Cm2SiI2 (space group P-3m1)
functional: hybrid DFT (HSE06)
calculated bandgap energy: 0.00 eV

Ga3InTe2Se2 (space group Cm)
functional: DFT-LDA
remark: doubtful: the result may owe much to the strain of another method's geometry
calculated bandgap energy: 0.32 eV

2H-CrS2 (space group P63/mmc)
functional: hybrid DFT (HSE06)
calculated bandgap energy: 0.96 eV

Ga2Ni3IrCo2 (space group P-4m2), -0.75% (001) biaxial strain
functional: r2SCAN+rVV10
calculated bandgap energy: 0.00 eV

half-Heusler PtTiGe, +2% uniaxial deformation along [111], cell otherwise fixed
functional: rMS-RPBEl
calculated bandgap energy: 1.01 eV

Ba2MnZn2As2O2 (space group I4/mmm), spins alternating (101) planes
functional: hybrid DFT (HSE06)
calculated bandgap energy: 0.00 eV

C20H22N2NiO10S2 (space group P-1)
functional: hybrid DFT (HSE06)
calculated bandgap energy: 3.46 eV

U2LaCs3O9 (space group P-3m1)
functional: hybrid DFT (HSE06)
calculated bandgap energy: 3.62 eV

In6Ag2Sr (space group P4/mmm)
functional: DFT (r2SCAN)
calculated bandgap energy: 0.00 eV

SbS (space group P-3m1), +1% (0001) biaxial strain
functional: rVV10
calculated bandgap energy: 0.00 eV

RbAuBr2Cl (space group C2/m)
functional: hybrid DFT (HSE06)
calculated bandgap energy: 0.69 eV

SiGe (space group R-3m), +1.5% biaxial strain in the (0001) plane, other dimensions held
functional: DFT (r2SCAN)
calculated bandgap energy: 0.61 eV
observed: Si0.5Ge0.5 (alloy, amorphous): optical gap 1.43 eV (film, hydrogenated a-Si,Ge:H, about 50 at.% Ge, magnetron sputtered, Tauc plot)

K4P2S6·4H2O (space group P21/c)
functional: hybrid DFT (HSE06)
calculated bandgap energy: 4.04 eV

AlTi4C2As (space group P-6m2)
functional: DFT (r2SCAN)
calculated bandgap energy: 0.00 eV

FeIr (space group Pmma), no spin
functional: DFT (r2SCAN)
calculated bandgap energy: 0.00 eV

PdPt2Cr (space group P4/mmm)
functional: HSE03
calculated bandgap energy: 0.00 eV

SnZr3O8 (space group P1)
functional: DD-RSH-CAM with spin-orbit coupling
calculated bandgap energy: 6.19 eV

Ga2FeTe4 (space group P-42m)
functional: hybrid DFT (HSE06)
remark: not the ground state
calculated bandgap energy: 0.92 eV

LaNaRb2Cl6 (space group P21/c)
functional: hybrid DFT (HSE06)
calculated bandgap energy: 6.81 eV

Bi2Cd2RbCs (space group P4mm)
functional: DFT (r2SCAN)
calculated bandgap energy: 0.00 eV

TaOCl3 (space group P63/m)
functional: r2SCAN+rVV10
calculated bandgap energy: 3.54 eV

In3Sb5O12 (space group I-43m)
functional: hybrid DFT (HSE06)
calculated bandgap energy: 3.55 eV

VCaTlBr6 (space group C2/c)
functional: hybrid DFT (HSE06)
calculated bandgap energy: 1.94 eV

CdCl2 (space group R-3m), on the r2SCAN+rVV10 structure
functional: HISS
calculated bandgap energy: 5.65 eV
observed: band gap 6.4 eV (single crystal, near-normal-incidence reflectance)